First-principles data

SnCaTeO6 in P312, #149 by a hybrid's calculation of manganese's light (HSE06 ΔSCF on r²SCAN+U's structure, scaled to measurement) => energy of Mn²⁺'s emission 2.466 eV
Ca3Ga3Ge2TaO14 in P321, #150 by a hybrid's calculation of manganese's light (HSE06 ΔSCF on r²SCAN+U's structure, scaled to measurement) => energy of Mn²⁺'s emission 2.126 eV
Al2Mg13O16 in R-3m, #166 by a hybrid's calculation of manganese's light (HSE06 ΔSCF on r²SCAN+U's structure, scaled to measurement) => energy of Mn²⁺'s emission 1.86 eV
GaZnNa2F7 in Imma, #74 by a hybrid's calculation of manganese's light (HSE06 ΔSCF on r²SCAN+U's structure, scaled to measurement) => energy of Mn²⁺'s emission 2.155 eV
SrCa2(OH)F5 in R-3m by a hybrid's calculation of manganese's light (HSE06 ΔSCF on r²SCAN+U's structure, scaled to measurement) => energy of Mn²⁺'s emission 2.44 eV